compound; space group; measured; functional; remark; result
Li5Ni2H13; P4/mmm; -; r2SCAN meta-GGA; -; atomic volume 8.1 A^3/atom
Ta₂WCTe₂; P3m1; -; r2SCAN+rVV10; -; net spin moment 0.00 μ_B/atom
vanadium borate (VBO₃); C2/m; VBO3 (R-3c): volume = 8.64 Å³/atom (diffraction); DFT (PBE); -; atomic volume 8.0 A^3/atom
strontium selenate (SrSeO₄); I4₁/a; SrSeO4 (P21/c): formation enthalpy = -1143 kJ/mol (298 K); DFT (PBE); -; E_f -1.67 eV atom⁻¹
chalcopyrite copper gallium telluride; -; -; DFT (PBEsol); without LO-TO splitting; highest optical phonon frequency at Γ 205 cm^-1
rock-salt rubidium bromide; Fm3̄m; shear modulus = 6.5 GPa (298 K, Hill average of single-crystal elastic constants, ultrasonic), Young's modulus = 16.71 GPa (NaCl structure, polycrystal, 298 K, Voigt-Reuss-Hill average of single-crystal constants, from single-crystal elastic constants), C11 = 31.85 GPa (rock salt, single crystal), C12 = 4.8 GPa (single crystal), C44 = 3.8 GPa (295 K); DFT (PBEsol); -; "Hill-averaged shear modulus GH 6.95 GPa; E_Hill 17.86 GPa; stiffness matrix element C11 33.42 GPa; stiffness matrix element C12 4.15 GPa; stiffness matrix element C44 4.00 GPa; maximum phonon frequency at Γ (simulation cell) 89.57 cm^-1"
ScIrSi₃; I4mm; -; PET-MAD-S 1.6 (machine-learned potential); -; lowest Γ-point phonon frequency excluding acoustic modes (imaginary reported as negative) 108.7 cm^-1
ScNiB₄; Cmmm; -; r2SCAN meta-GGA; -; net spin moment 0.00 μ_B/atom